{"formula": "CaCO3 (P-1, 10 atoms per cell, 293 K, diffraction)", "source": "experimental", "cell volume [Å³]": 114}